DD-RSH-CAM gives an O(Se) center in Bi₂O₂Se in C2/c, No. 15 a transition level above valence band (+2/0) of 0.91 eV and a transition level below conduction band (+2/0) of 0.74 eV.
r2SCAN predicts that CaPb2Br5Cl in Cm (remark: without LO-TO splitting) has a top optical phonon of 227 cm-1.
r2SCAN predicts that rhombohedral BiAlO₃ in R3c, No. 161 (+0.8% (112̄0) biaxial strain) has a static permittivity of 43.4. When unstrained BiAlO3 (rhombohedral, R3c) is measured, the static permittivity is 94.2 (ceramic, 298 K).
r2SCAN+rVV10 predicts that CaMgTeSe in R3m, No. 160 has an energy of formation of -1.64 eV/atom.
r2SCAN predicts that Ba₂MgAgAu in P4/nmm, No. 129 has a daylight through a 10 nm film of 50 %, a width of hyperbolic range of 0.00 eV and a mean interband ε2 from 800 to 2500 nm of 33.
r2SCAN predicts that Ba3Sc2S6 in I4/mmm has a density of 3.77 g/cm³, an energy above competing phases of 43 meV/atom and a cohesive energy of 5.24 eV/atom.
HSE06 gives a Sb(Si) center in NaSi in C2/c, No. 15 (8f lattice site located at 0.06, 0.2, 0.69) (remark: further charges may be stable) a transition level above valence band (+1/-1) of 1.19 eV and a transition level below conduction band (+1/-1) of 0.48 eV.
r2SCAN+U predicts that V₂F₇ in C2/c, No. 15 has a bulk modulus of 27 GPa.
r2SCAN gives Sr₂Au₆Zn₃ in R3̄c, No. 167 a shear modulus of 25 GPa and a Young's modulus of 69 GPa.
r2SCAN with the coupling to phonons gives TiIrGe in Pnma, No. 62 a Sommerfeld coefficient γ in r2SCAN of 11.21 mJ/(mol K²).
r2SCAN+rVV10 with HSE06 band edges gives P4/nmm NaMgAs(001) covered by P4₂/mnm SnO₂(100) a valence offset (film less substrate) of -3.49 eV and a conduction offset (film less substrate) of -2.40 eV.
spin-polarised G0W0@r2SCAN predicts that distorted infinite-layer CaFeO₂ (start: r²SCAN) has a margin from the conduction edge up to the lowest empty d level by G0W0 from r2SCAN of 0.00 eV.
r2SCAN+rVV10 predicts that KCdGeP₂ in P1̄, No. 2 has an electron density of states mass of 0.76 m_e, an effective density of conduction states at 300 K of 1.7e+19 per cm³, a distance to the next conduction band of 0.53 eV, a hole mass of 1.0 m_e, a hole density of states mass of 2.1 m_e and an effective density of valence states at 300 K of 7.8e+19 per cm³.
r2SCAN gives Ca2MgSn2 in P4/mbm a nearest neighbours (Sn–Sn) of 2.92 Å, a nearest neighbours (Mg–Sn) of 3.01 Å and a nearest neighbours (Ca–Sn) of 3.23 Å.
r2SCAN+U predicts that BaFe2O4 in Cmc21 (at 300 K) has a lattice thermal conductivity within one 100 nm grain (a) of 1.6 W/(m K), a lattice thermal conductivity within one 100 nm grain (b) of 1.5 W/(m K) and a lattice thermal conductivity within one 100 nm grain (c) of 1.8 W/(m K).
r2SCAN with spin–orbit coupling gives matlockite-type BaClF a valence split off energy of 0.18 eV, a valence spin splitting of 0.00 meV, a valence spin splitting coefficient α of 0.00 eV Å, a conduction spin splitting of 0.00 meV and a conduction spin splitting coefficient α of 0.00 eV Å.
r2SCAN+rVV10 predicts that Ba2CeCu2Se5 in C2/m has an energy above hull of 0.0 meV/atom, a cohesive energy of 4.71 eV/atom and a density of 6.01 g/cm³.
r2SCAN predicts that Mg₆CuGa in I4/mmm, No. 139 has an interband ε2 (0.5 eV) of 105, an interband ε2 (0.75 eV) of 79, an interband ε2 (1 eV) of 53, an interband ε2 (1.25 eV) of 36, an interband ε2 (1.5 eV) of 39 and an interband ε2 (2 eV) of 14.
PET-OMAD-S+D3(BJ) (machine-learned potential) predicts that C₄HN₅ in P2₁/c, No. 14 (at p = 2 GPa) has a volume of 10.7 Å³/atom. Experiment gives C4HN5 (P21/c) at ambient pressure a volume of 12.52 Å³/atom (110 K, diffraction).
r2SCAN gives Mg₂Pt₃In in Cmmm, No. 65 an energy of formation of -0.81 eV/atom.
r2SCAN predicts that Mg₅Ge₃ in I4/mcm, No. 140 has a mean interband ε2 from 800 to 2500 nm of 23.
PBEsol gives hexagonal Laves phase Mn2Co3Ge in P63/mmc (-1% biaxial strain in the (11-20) plane) a density of states within about 0.4 eV of the Fermi level of 1.179 states/eV per atom, a spin polarisation near the Fermi level of -31.50 %, a largest spin moment on one atom of 3.295 μB, an energy relative to the unstrained cell of 1.508 meV/atom and a mean in-plane stress, positive in tension of -2.581 GPa.
r2SCAN gives YRh₆As₄ in P6̄m2, No. 187 a density of 9.77 g/cm³, an energy above competing phases of 6 meV/atom, a cohesive energy of 5.14 eV/atom and a states at Fermi level of 0.49 per eV per atom.
PBEsol predicts that AlGaSe₅ in I4̄, No. 82 has a volume of 23.8 Å³/atom.
r2SCAN gives Ba₃SrMo₄O₁₆ in P1, No. 1 an elastic constant (C11) of 103 GPa, an elastic constant (C12) of 47.7 GPa, an elastic constant (C13) of 55.3 GPa, an elastic constant (C22) of 93.5 GPa, an elastic constant (C23) of 43.7 GPa and an elastic constant (C33) of 103 GPa.
r2SCAN with HSE06 band edges predicts that a V(Al) center in Ag₂Al₂SeS₃ in C2, No. 5 has a transition level above valence band (-2/-3) of 2.01 eV and a transition level below conduction band (-2/-3) of 0.91 eV.
r2SCAN gives MgZr3Ru2 in P4/mmm a states at the Fermi level per eV per atom of its element (Zr 4d) of 0.31 and a states at the Fermi level per eV per atom of its element (Ru 4d) of 0.18.
r2SCAN gives Yb₃Ag₂HgGe₃ in Ima2, No. 46 (remark: doubtful: the average over energy may be far from the value at the Fermi level itself, and can even change the other way) a density of states within about 0.4 eV of the Fermi level of 4.432 states/eV per atom.
r2SCAN+rVV10 predicts that TlUH2F8 in P-1 has a net moment of 0.08 μB/atom.
r2SCAN gives Ca₃MgC₄N₈ in R3̄m, No. 166 an elastic constant C13 of 56.90 GPa, an elastic constant C33 of 243.4 GPa, an elastic constant C44 of 6.34 GPa and a Poisson's ratio (Hill average) of 0.376.
r2SCAN gives YSc(AsO₄)₂ in I4̄m2, No. 119 (600 K) a lattice thermal conductivity (a) of 3.5 W/(m K), a lattice thermal conductivity (b) of 3.5 W/(m K) and a lattice thermal conductivity (c) of 4.3 W/(m K).
r2SCAN gives La₂RhCuGe₄ in Amm2, No. 38 an energy of formation of -0.81 eV/atom.